DFT results

HSE06 with spin–orbit coupling run on RhTiAs (space group F-43m, No. 216) finished: equilibrium electron-hole pair density of the undoped crystal at 900 K = 2e+16 cm^-3
r2SCAN run on MgRuSi4 (space group I4/mcm) finished: unscreened Drude plasma energy = 3.29 eV, lowest unscreened intraband plasma energy over electric-field directions = 1.50 eV, position of the lowest plasmon resonance = 19.46 eV, solar-weighted absorptance of an optically thick sample = 49 %, luminous transmittance of a 10 nm thick film = 22 %, spectral extent of optical hyperbolicity = 0.33 eV
r2SCAN run on ZnPd3Sr2Ge4 (space group P-4m2, No. 115) finished: heat of formation = -0.64 eV per atom
SG4 run on Au14CuIn (space group Amm2), neutral Au vacancy (site 1 of 7), 32-atom cell, from the pure elements finished: defect formation enthalpy ΔHf = 0.71 eV
HSE06 run on Cu3AsS4 (space group I-42m) finished: theoretical energy band gap = 0.79 eV; vs measured: band gap = 1.2 eV
PET-OMat-S (machine-learned potential) run on CuBiO4 (space group Cmmm, No. 65), +0.5% biaxial strain in the (001) plane finished: frequency of the lowest Γ-point optical mode (negative values denote imaginary frequencies) = 41.67 cm^-1
r2SCAN, for the best-conducting or the mean polarisation run on Y3BCl3 (space group I4_132, No. 214) (remark: above a zero of ε1 at 1.37 eV that is too damped to count) finished: Epl of the lowest plasmon mode (best-conducting or average polarization) = 11.66 eV
r2SCAN+U run on BiCrHfO6 (space group P42nm) finished: heat of formation = -2.32 eV per atom
r2SCAN run on RhFeHf2 (space group P4/mmm, No. 123) finished: volume dependence of the magnetic moment, ∂ln m/∂ln V = 2.47, K = 171 GPa
r2SCAN run on Li8As2Po (space group Immm) finished: electron effective mass mn* (density of states) = 0.63 mₑ, effective conduction band density of states (300 K) = 1.3e+19 cm^-3, CB1–CB2 separation = 0.89 eV, effective mass of holes = 0.57 mₑ, mh* (DOS) = 1.1 mₑ, VB effective density of states at 300 K = 2.8e+19 cm^-3
r2SCAN run on Cu3RhHf2 (space group P4mm, No. 99) finished: interband ε2 at 3 eV = 19, interband ε2 at 5 eV = 12
vdW-DF-cx run on Hg3Se2Br2 (space group C2/m) finished: a = 17.409 angstrom, b-axis lattice constant = 9.247 angstrom, unit-cell edge length c = 9.978 angstrom, β angle = 90.64 degrees; vs measured: a = 17.529, b = 9.408, c = 9.775 Å (on the paper's own axes)
r2SCAN+rVV10 with HSE06 band edges run on As2SO6 (space group P2_12_12, No. 18), V_As center, in the growth that favours it most (remark: further charges may be stable) finished: defect formation energy at mid-gap = 1.37 eV
r2SCAN run on PtPdGe2 (space group P-3m1, No. 164) finished: volume-normalized absorption cross section of a small nanosphere in water (400–700 nm) = 19 μm²/μm³, volume-normalized absorption cross section of a small nanosphere in water (700–1350 nm) = 6.1 μm²/μm³
r2SCAN run on Ag2Zr(PO4)2 (space group P-3) finished: Ag 4d orbital occupancy per atom = 9.9, band center ε_4d − E_VBM of occupied Ag states = -0.88 eV, Zr 4d orbital occupancy per atom = 1.7, band center ε_4d − E_VBM of occupied Zr states = -4.74 eV, P 3p orbital occupancy per atom = 1.1, band center ε_3p − E_VBM of occupied P states = -5.75 eV
HSE06 run on Cu3O2F2 (space group P2_1/c, No. 14) finished: theoretical energy band gap = 3.63 eV